DFT results

Task: estimate the r2SCAN result for FeZn6 (Fm-3m).
Answer: logarithmic volume derivative of the magnetic moment 1.47 and bulk modulus 94.6 GPa

Q: What does r2SCAN give for the Ta-Cu-Zn compound TaCuZn (I4mm, #107)?
A: The 11 component of the elastic stiffness tensor in Voigt notation is 265 GPa, the 12 component of the elastic stiffness tensor in Voigt notation is 116 GPa, the 13 component of the elastic stiffness tensor in Voigt notation is 132 GPa, the 33 component of the elastic stiffness tensor in Voigt notation is 203 GPa, the 44 component of the elastic stiffness tensor in Voigt notation is 117 GPa and the 66 component of the elastic stiffness tensor in Voigt notation is 51.5 GPa.

Q: What does r2SCAN give for RbMgAgTe$_2$ (rubidium magnesium silver telluride) (I$\bar{4}$m2, #119) (under uniaxial strain of +1% in the [001] direction)?
A: The average volume per atom is 32 A^3/atom.

Q: What does r2SCAN+U give for BiCuCr2O8 (I-4m2)?
A: The m$_h$* (ab plane) is 10 m₀ and the m$_h$* along c is 43 m₀.

Task: estimate the r2SCAN result for Sr2Ir3PdSn4 (P-4m2).
Answer: G-modulus 16.2 GPa, modulus of elasticity 46.2 GPa, Poisson ratio (ν) 0.43, D$_{calc}$ 9.80 g/cm³, bulk modulus 106 GPa and A$_U$ 1.3

Task: estimate the r2SCAN+rVV10 result for Cs$_2$Ag$_2$MgBr$_6$ (cesium silver magnesium bromide) (R$\bar{3}$m, #166).
Answer: electron DOS mass m$_{de}$ 0.29 m₀, electron effective density of states (Nc) at 300 K 4e+18 cm⁻³, spacing of the two lowest CBs 1.56 eV, effective mass of a hole (m*$_h$) 2.2 m₀, m$_h$* (DOS) 7.2 m₀ and hole effective density of states (Nv) at 300 K 4.8e+20 cm⁻³

Q: What does r2SCAN+rVV10 give for cubic TiN (100)/orthorhombic BaBr$_2$ (100)?
A: The minimum distance across the interface d$_{min}$ is 2.93 Å and the potential step due to the interface dipole is -0.0714 eV.

Q: What does SCAN0 give for AlGa$_3$AsSb$_3$ (Pmm2, #25) ((100) in-plane biaxial strain of -1.2%)?
A: The computed direct band gap is 1.785 eV.

Task: estimate the r2SCAN result for KLi2As (Pmmn).
Answer: bulk modulus 22 GPa

Task: estimate the r2SCAN+U result for Cu$_2$MgO$_4$ (copper magnesium oxide) (I4$_1$/amd, #141) (NM calculation).
Answer: average volume per atom 11 A^3/atom

Task: estimate the vdW-DF-C09 result for the Co-Ni-Cu compound Co$_3$Ni$_2$Cu (P4mm, #99).
Answer: magnetization M 1.0 μ_B/atom

Task: estimate the r2SCAN+rVV10 result for K$_2$Pu$_2$SnS$_6$ (potassium plutonium tin sulfide) (C2/m, #12).
Answer: electric field gradient V$_{zz}$ at K -1.77 ×10²¹ V/m², EFG asymmetry parameter η at the K site 0.04, magnitude of the K quadrupole coupling constant 2.58 MHz, position of the highest-frequency peak in the potassium NQR spectrum 1.29 MHz, electric field gradient V$_{zz}$ at Sn -4.43 ×10²¹ V/m² and EFG asymmetry parameter η at the Sn site 0.32

Q: What does r2SCAN give for the Mn-Pt-Zn compound Mn$_2$Pt$_5$Zn (Pbam, #55)?
A: The saturation magnetisation μ_0M_s is 0.88 T and the electron spin polarisation at ε$_F$ is 19 %.

Q: What does r2SCAN give for SrNbGe$_3$ (strontium niobium germanide) (P6$_3$/mmc, #194)?
A: The reflectance dip wavelength is 530 nm and the reflectance at the dip minimum is 47 %.

Task: estimate the r2SCAN result for amorphous N$_{35}$Ta$_{65}$ (remark: a learned potential made the glass; some cells are partly ordered).
Answer: material density 14.6 g/cm³

Task: estimate the r2SCAN result for Ir$_2$ZnGe (iridium zinc germanide) (P4/mmm, #123).
Answer: per-atom electron population of the occupied Ge(4p) states 2.7 and normalized first moment of the occupied Ge 4p projected density of states about E$_F$ -6.03 eV

Q: What does HSE06 + spin-orbit coupling give for In$_2$AgPSe$_2$ (I$\bar{4}$m2, #119)?
A: The Seebeck coefficient S (undoped, DOS scattering, 600 K) is -676 μV/K and the Seebeck coefficient S (undoped, DOS scattering, 900 K) is -437 μV/K.

Task: estimate the r2SCAN+rVV10 result for Ba2Rh3PdBi4 (P-4m2).
Answer: electric field gradient V$_{zz}$ at Ba -0.81 ×10²¹ V/m², EFG asymmetry parameter η at the Ba site 0.94, magnitude of the Ba quadrupole coupling constant 4.63 MHz, position of the highest-frequency peak in the barium NQR spectrum 2.63 MHz, electric field gradient V$_{zz}$ at Pd 4.15 ×10²¹ V/m² and EFG asymmetry parameter η at the Pd site 0.00

Q: What does PBEsol give for AlSiCN (P3m1, #156) ((11$\bar{2}$0) in-plane biaxial strain of -1.5%)?
A: The computed bandgap is 3.2 eV.

Task: estimate the PET-OMAD-S+D3(BJ) (machine-learned potential) result for alpha-GaAgO$_2$ (under uniaxial strain of -3% in the [1$\bar{1}$00] direction).
Answer: average volume per atom 11 A^3/atom
As measured, unstrained GaAgO2 (Pna21) has a volume of 13.59 Å³/atom (293 K, diffraction).

Q: What does PBEsol give for Si$_4$CGe$_3$ (P$\bar{4}$m2, #115)?
A: The average DOS within approximately ±0.4 eV of the Fermi level is 0.119 states/eV per atom.

Q: What does OFR2 give for Zn$_3$SeTe$_2$ (P3m1, #156)?
A: The E$_{form}$ is -0.6 eV per atom.

Task: estimate the r2SCAN+rVV10 result for CaZnInBr$_5$ (calcium zinc indium bromide) (C2/c, #15).
Answer: magnitude of the Zn quadrupole coupling constant 3.82 MHz, position of the highest-frequency peak in the zinc NQR spectrum 1.13 MHz, electric field gradient V$_{zz}$ at In 6.22 ×10²¹ V/m², EFG asymmetry parameter η at the In site 0.34, magnitude of the In quadrupole coupling constant 116 MHz and position of the highest-frequency peak in the indium NQR spectrum 19.2 MHz

Q: What does r2SCAN give for Ti$_6$MoSb$_2$ (titanium molybdenum antimonide) (P$\bar{6}$2m, #189)?
A: The bulk modulus is 122 GPa.

Task: estimate the r2SCAN result for SrZnPoO5 (C2/c).
Answer: average volume of strontium atoms by Bader partitioning 17.5 Å^3, average volume of zinc atoms by Bader partitioning 11.2 Å^3, average volume of polonium atoms by Bader partitioning 11.8 Å^3 and average volume of oxygen atoms by Bader partitioning 15.4 Å^3

Q: What does r2SCAN+rVV10 give for Cs2RbSb2Cl9 (P-3m1)?
A: The G-modulus is 8.2 GPa, the modulus of elasticity is 20.9 GPa, the Poisson ratio (ν) is 0.28, the D$_{calc}$ is 3.42 g/cm³, the bulk modulus is 15.7 GPa and the A$_U$ is 0.07.

Q: What does r2SCAN give for YMg4Cu2 (Cmmm)?
A: The real part of the relative permittivity at 633 nm is -12 and the optical dielectric constant (imaginary part, 633 nm) is 14.

Task: estimate the r2SCAN+U result for ZnUF$_6$ (zinc uranium fluoride) (C2/m, #12).
Answer: m$_e$* 8.30 m₀

Q: What does PBEsol give for AlCdSbSe (R3m, #160)?
A: The direction-averaged hole mass m$_h$ (harmonic mean) is 0.153 m₀.

Q: What does HSE06 + spin-orbit coupling give for mobile electrons in GaNbO$_4$ (gallium niobium oxide) (C2/m, #12)?
A: The thermoelectric power (TEP) at 600 K with doping of 1e+18 per cubic centimetre is -729 μV/K, the thermoelectric power (TEP) at 600 K with doping of 1e+19 per cubic centimetre is -531 μV/K, the thermoelectric power (TEP) at 600 K with doping of 1e+20 per cubic centimetre is -334 μV/K and the thermoelectric power (TEP) at 600 K with doping of 1e+21 per cubic centimetre is -147 μV/K.

Q: What does r2SCAN with HSE06 band edges give for a Tb dopant on a Ge site in GeSe$_2$O$_6$ (P2$_1$/c, #14) (in the growth regime where the defect forms most readily)?
A: The E$_f$(q = +3, E$_F$ = E$_{VBM}$) is 3.13 eV, the E$_f$(q = +2, E$_F$ = E$_{VBM}$) is 2.79 eV, the E$_f$(q = 0, E$_F$ = E$_{VBM}$) is 3.62 eV and the E$_f$(q = -1, E$_F$ = E$_{VBM}$) is 4.94 eV.

Q: What does r2SCAN with HSE06 band edges give for an O dopant on a F site in YIrF$_6$ (yttrium iridium fluoride) (R$\bar{3}$, #148) (in the growth regime where the defect forms most readily) (remark: further charges may be stable)?
A: The E$_f$(q = 0, E$_F$ = E$_{VBM}$) is 1.42 eV and the E$_f$(q = -1, E$_F$ = E$_{VBM}$) is 3.70 eV.